First-principles data

Q: What does DFT (r2SCAN) give for Na2Li5Sn4 in R-3m?
A: The free-carrier plasma frequency is 2.92 eV, the square root of the mean-square Fermi velocity is 6.18 ×10⁵ m/s, the ρ·λ is 36.6 ×10⁻¹⁶ Ω m², the ħω_p,min is 0.75 eV, the maximum plasma frequency is 3.54 eV and the ρ0λ along the best axis is 25.0 ×10⁻¹⁶ Ω m².

When Ni3Si (Pm-3m) is measured, the Young's modulus is 139.3 GPa.
Task: estimate the DFT (r2SCAN) result for beta1-trinickel silicide.
Answer: orientation-averaged shear modulus G 119 GPa, E_iso 306 GPa, C11 353 GPa, C12 189 GPa, C13 189 GPa and C33 353 GPa

Q: What does DFT (r2SCAN) give for LaPd3Ga2 in P6/mmm?
A: The unscreened Drude plasma energy is 5.12 eV, the minimum Drude plasma frequency over polarization directions is 3.65 eV, the lowest plasmon energy ħω_pl is 12.69 eV, the plasmonic figure of merit −ε′/ε″ at 633 nm is 0.28, the absorptance averaged over the solar spectrum in the opaque limit is 41 % and the luminous transmittance of a 10 nm thick film is 33 %.

Q: What does HISS+SOC give for BaIrRhO₆ in P312, #149 (-1% [0001] uniaxial strain) (remark: doubtful)?
A: The computed E_gap is 0.30 eV.

Task: estimate the DFT (PBEsol) result for lautite (CuAsS) in Pnma, #62.
Answer: softest optical mode frequency at q = 0 (negative if unstable) 43.03 cm-1, directionally averaged lattice thermal conductivity κL at room temperature 9.480 W m-1 K-1 and average κL at room temperature (isotopically pure) 9.539 W m-1 K-1

Task: estimate the r2SCAN+rVV10 result for K2LiTlSb2 in Ibam.
Answer: interband transition threshold 0.87 eV, absorptance averaged over the solar spectrum in the opaque limit 64 %, luminous transmittance of a 10 nm thick film 46 %, width of the hyperbolic region 0.00 eV and mean imaginary dielectric constant ε₂ due to interband transitions at wavelengths of 800 to 2500 nm 5.2

Task: estimate the DFT (r2SCAN) result for Zr₂IrAu in Amm2, #38.
Answer: unscreened Drude plasma energy 3.46 eV, minimum Drude plasma frequency over polarization directions 3.15 eV, lowest plasmon energy ħω_pl 13.61 eV, absorptance averaged over the solar spectrum in the opaque limit 43 %, luminous transmittance of a 10 nm thick film 26 % and width of the hyperbolic region 0.00 eV

Task: estimate the PET-MAD-S 1.6 (machine-learned potential) result for K2LiIrCl6 in I4/m.
Answer: softest optical mode frequency at q = 0 (negative if unstable) 33.95 cm-1

Q: What does EAM (force field) give for MoCoPd₂ in P4/mmm, #123?
A: The softest optical mode frequency at q = 0 (negative if unstable) is 116.0 cm-1.

Task: estimate the r2SCAN + SOC result for valence-band holes in Cu₂ZnTiS₄ in I4̄2m, #121 (remark: The undoped crystal's own electrons and holes change the coefficient by 10 μV/K or more up to 10¹⁸ per cm³ at 600 K and up to 10¹⁹ at 900 K, and the second set's often at heavier doping and lower temperature too. Those values, of which some even have their sign reversed, hang on the gap, and on giving electrons and holes the same relaxation time. r2SCAN usually makes a gap too narrow. HSE06 gives these bands a gap of 1.64 eV).
Answer: thermopower at 900 K for a doping level of 1e+18 cm⁻³ -98 μV K⁻¹, thermopower at 900 K for a doping level of 1e+19 cm⁻³ 289 μV K⁻¹, thermopower at 900 K for a doping level of 1e+20 cm⁻³ 421 μV K⁻¹ and thermopower at 900 K for a doping level of 1e+21 cm⁻³ 231 μV K⁻¹

Q: What does DFT (r2SCAN) give for Bi₆GaO₁₂ in R3̄, #148?
A: The atomic volume is 14.5 A^3/atom.

Task: estimate the PBEsol+U result for ytterbium oxybromide (YbOBr) in P4/nmm, #129 (remark: without LO-TO splitting).
Answer: highest Γ-point phonon frequency 557 cm-1

Q: What does DFT (r2SCAN) give for ordered In₁.₂₅Ga₀.₂₅Al₀.₅O₃ in P1, #1 ((100) plane strained biaxially by +2%)?
A: The cell parameter a is 5.975 Å, the b lattice parameter is 6.240 Å, the c-axis lattice parameter is 6.271 Å, the ρ_calc is 6.324 g/cm³, the mean nearest-neighbor separation is 1.973 Å and the shortest O–X distance (X in the first shell) is 1.883 Å.

Q: What does DFT (r2SCAN) give for a Vac_Lu⁰ center in LaLuAl₂O₆ in Imm2, #44 (relative to the pure elements, supercell of 40 atoms)?
A: The ΔEf is 12.76 eV.

Task: estimate the AK13 result for ordered CdMnS₀.₅Se₁.₅ in P1, #1 (+2.4% [001] uniaxial strain).
Answer: highest spin magnetic moment among all atomic sites 4.502 Bohr magnetons

Task: estimate the r2SCAN + SOC result for GaAlVF₆ in P312, #149.
Answer: V orbital moment for magnetization along the c axis -0.028 Bohr magnetons and μ_orb of V (spins ∥ [1 1̄ 0]) -0.026 Bohr magnetons

Task: estimate the DFT (PBEsol) result for PbCd₃Zn₂Se₆ in Cm, #8.
Answer: hole effective mass (harmonic mean over directions) 0.978 mₑ

Task: estimate the r2SCAN + SOC result for electrons as charge carriers in ordered AlSb₀.₂₅As₀.₇₅ in P4̄3m, #215.
Answer: largest ratio of power factor to scattering time at room temperature 1.8 ×10¹⁰ W/(m K² s), largest ratio of power factor to scattering time at 600 K 5.0 ×10¹⁰ W/(m K² s) and largest ratio of power factor to scattering time at 900 K 10 ×10¹⁰ W/(m K² s)

Q: What does DFT (r2SCAN) give for Rb₈Ga₅H₁₅ in Fd3̄, #203?
A: The linear pressure coefficient of Eg is -69.3 meV/GPa, the computed dE_g/d ln V is 0.90 eV, the computed change in the smallest direct energy gap per unit volumetric strain is 1.06 eV and the bulk modulus under hydrostatic loading is 13.0 GPa.

Task: estimate the hybrid DFT (HSE06) result for Ga_In–Vac_O in c-indium oxide.
Answer: total magnetic moment in charge state +2 0 Bohr magnetons

Q: What does DFT (r2SCAN) give for GdTl in P4/mmm?
A: The DOS at the Fermi level is 0.62 per eV per atom.

Q: What does DFT (r2SCAN) give for La3Cu2Zn9 in Immm (remark: metallic, and in good metals electrons carry most of the heat)?
A: The ratio of bulk modulus to shear modulus is 2.53, the P-wave velocity VP is 3.98 km s⁻¹, the S-wave velocity VS is 2.03 km s⁻¹, the Debye sound velocity vD is 2.27 km s⁻¹, the Debye temperature (ΘD) is 254 K and the theoretical minimum κL is 0.63 W m-1 K-1.

Task: estimate the PET-MAD-S 1.6 (machine-learned potential) result for ordered Sr₀.₅Ca₀.₅Cu in Fm3̄m, #225.
Answer: formation energy 0.06 eV per atom

Q: What does DFT (PBEsol) give for LaIr in R3̄m, #166 (lattice fixed to that of LaCo)?
A: The softest optical mode frequency at q = 0 (negative if unstable) is 79.31 cm-1.

Experimentally, Ag2ZnGeS4 (phase not stated) has a formation enthalpy of -449.2 kJ/mol (298 K).
Task: estimate the DFT (r2SCAN) result for wurtzite-stannite Ag₂ZnGeS₄.
Answer: formation energy -0.47 eV per atom

Task: estimate the DFT (r2SCAN) result for Mg₆Ag₁₀Ga in P3̄1m, #162.
Answer: imaginary part of the dielectric constant due to interband transitions at 3 eV 4.4 and imaginary part of the dielectric constant due to interband transitions at 5 eV 2.8

Q: What does r2SCAN + SOC give for electrons as charge carriers in Ca₂Ga₂Se₂S₃ in P3̄m1, #164?
A: The thermopower at 900 K for a doping level of 1e+18 cm⁻³ is -446 μV K⁻¹, the thermopower at 900 K for a doping level of 1e+19 cm⁻³ is -252 μV K⁻¹ and the thermopower at 900 K for a doping level of 1e+20 cm⁻³ is -84 μV K⁻¹.

Q: What does DFT (r2SCAN) give for RhPt₃Al₂ in Pmc2₁, #26?
A: The main component Vzz of the EFG tensor at Rh is -3.74 ×10²¹ V/m² and the EFG asymmetry parameter η at the Rh site is 0.59.

Experiment gives Sr2YRuO6 (P21/c) an ordered moment of 1.85 μB (powder, for Ru, 4.2 K, neutron diffraction).
Q: What does DFT (r2SCAN) give for strontium yttrium ruthenate (Sr₂YRuO₆) in Fm3̄m, #225?
A: The maximum spin moment within an atomic sphere is 1.57 Bohr magnetons.

Q: What does DFT (r2SCAN) give for Ca₂NiZn₂ in C2/m, #12?
A: The C46 is 2.5 GPa.

Q: What does SevenNet-l3i5 (machine-learned potential) give for AuNiS₂ in R3̄m, #166 (remark: without LO-TO splitting)?
A: The highest Γ-point phonon frequency is 410 cm-1.

Task: estimate the r2SCAN+rVV10 result for indium monotelluride (InTe) in R3̄m, #166 (temperature: 300 K).
Answer: lattice thermal conductivity κL of an individual 100 nm crystallite along the a axis 3.5 W m-1 K-1, intragranular κ_lat along the b axis (grain size 100 nm) 3.5 W m-1 K-1 and c-axis κph within one 100 nm crystallite 0.64 W m-1 K-1